formula & space group & case & functional & remark & calculated electronic band gap [eV] & lab value \\
\hline
CsKNa₂Se₂ & P4mm, tetragonal & - & r2SCAN & - & 2.52 & - \\
NiCu₅ & P6̄m2, hexagonal & - & r2SCAN & - & 0.00 & - \\
Sc2SeTe2 & R-3m & +1.6% biaxial strain in the (0001) plane & sX-LDA & - & 0.75 & - \\
Fe₂Pd₂Ni₃ & C2/m, monoclinic & biaxial ε∥ = +0.8%, (001) plane & r2SCAN & - & 0.00 & - \\
Mg₂ZnP₂ & P3m1, trigonal & - & QSGW & - & 2.16 & - \\
antifluorite Li₂O & - & - & HSE06 & - & 6.66 & band gap 8.0 eV \\
WSe2 & P-6m2 & -1.5% biaxial strain in the (0001) plane & GFN1-xTB (tight binding) & doubtful: it relaxed to a cell whose proportions differ from the given one's by over 8% & 1.43 & unstrained WSe2 (phase not stated): band gap 1.2 eV (layer-type structure) \\
Mg2CdSe3 & Cc & - & HSE06 & - & 2.89 & - \\